Calculated properties

With r2SCAN, we obtain for Y₂Ga₅Al (I4/mmm) a formation energy from the elements of -0.5 eV per atom.
With r2SCAN, we obtain for Ti₆Sb₂N (P3̄m1) a N(EF) of 0.95 per eV per atom.
Calculations on VGa₂Al (I4̄m2) with r2SCAN yield a minimum Ga–Al interatomic distance of 2.62 Å and a minimum V–Ga interatomic distance of 2.62 Å.
When BaHgO2 (P6322) is measured, the volume is 20.59 Å³/atom (diffraction). Calculations on BaHgO₂ (P6₃22) with r2SCAN yield an atomic volume of 21 Å^3/atom.